Simulation summary

1L gallium selenide contacted by ruthenium aluminide (110) was studied in r2SCAN+rVV10, where its rigid work of separation equals 0.980 J/m^2, its interlayer spacing at the contact equals 2.537 Å, its contact work function equals 4.866 eV and its E_vac(with sheet) − E_vac(without sheet) equals -0.558 eV.
orthorhombic PbAlO(BO3) in Pnma, no. 62 was studied in BLYP, where its elastic stiffness c33 equals 115 GPa, its elastic stiffness c44 equals 66.6 GPa and its elastic stiffness c66 equals 46.9 GPa.
VIr3(100) grown on titanium trialuminide (001) was studied in r2SCAN+rVV10, where its ideal work of separation equals 6.52 J/m^2, its minimum interfacial distance equals 2.60 Å and its work function difference (VIr3 minus TiAl3) equals 1.02 eV.
B on Si's site in 6H-SiC in P63mc (site 2b at 1/3 2/3 0.17) was studied in r2SCAN with HSE06 band edges (remark: further charges may be stable), where its number of singly occupied orbitals in the 0 charge state equals 1 and its number of singly occupied orbitals in the -1 charge state equals 0.00.
Within r2SCAN, Ca3C3Se in P1 is found to have a conduction-band density-of-states effective mass of 0.97 m0, a N_c at 300 K of 2.4e+19 cm^-3, an energy separation to the next conduction band of 1.30 eV, a hole effective mass of 0.85 m0, a DOS effective mass m*_DOS (holes) of 0.94 m0 and a valence band effective density of states N_v at 300 K of 2.3e+19 cm^-3.
Within r2SCAN, NaSm2IrO6 in P21/c is found to have a volumetric mass density of 8.04 g/cm³ and a formation energy ΔE_cp relative to the most competing phases of 4 meV per atom.
Within r2SCAN, orthorhombic CeOs2B2 (cerium osmium boride) in Fddd, no. 70 is found to have a shortest Os–B distance of 2.08 Å and a shortest Ce–B distance of 2.84 Å.
A (10-11) slab of rhombohedral Hf2Ru3Sb2 (hafnium ruthenium antimonide) in R3m, no. 160 (outermost layer Sb, subsurface Ru, Hf, Ru, Sb and Ru, from the bulk band edges) was studied in HSE06, where its surface electron affinity equals 3.22 eV.
Within r2SCAN, tetragonal Nb-V-Rh compound NbVRh6 in P4/mmm, no. 123 is found to have a calculated bandgap energy of 0.00 eV.
Within r2SCAN, orthorhombic Cu-Au-Zn compound Cu4Au3Zn in Immm, no. 71 is found to have an elastic modulus c11 of 173 GPa, an elastic modulus c12 of 140 GPa, an elastic modulus c13 of 134 GPa, an elastic modulus c22 of 200 GPa, an elastic modulus c23 of 131 GPa and an elastic modulus c33 of 192 GPa.
In the lab, Cu2GeSe3 (Cc) shows a volume of 21.48 Å³/atom (293 K, diffraction). orthorhombic Cu2GeSe3 in Imm2, no. 44 was studied in SG4, where its atomic volume equals 21.1 Å^3/atom.
Within r2SCAN+rVV10, triclinic Pb15TaTe24 (lead tantalum telluride) in P1, no. 1 is found to have an atomic volume of 33.8 Å^3/atom.
Rb3CmO4 in P2/c was studied in r2SCAN, where its mean Rb Bader volume equals 25.9 Å3, its average QTAIM atomic volume of Cm equals 15.6 Å3 and its mean O Bader volume equals 16.8 Å3.
hexagonal Ti6BAs2 in P-62m, no. 189 was studied in HSE06, where its calculated bandgap energy equals 0.00 eV.
Within r2SCAN+rVV10, InTa2Te4 in Imm2 is found to have an In 5s contribution to N(E_F) in states per eV per In atom of 0.050, an In 5p contribution to N(E_F) in states per eV per In atom of 0.11, a Ta 5d contribution to N(E_F) in states per eV per Ta atom of 1.26, a Te 5s contribution to N(E_F) in states per eV per Te atom of 0.012 and a Te 5p contribution to N(E_F) in states per eV per Te atom of 0.12.
monoclinic Na3MnSiO4(CO3) in P2_1/m, no. 11 was studied in HSE06, where its largest magnitude of the magnetisation integrated over one Mn-centred atomic sphere equals 3.29 μ_B.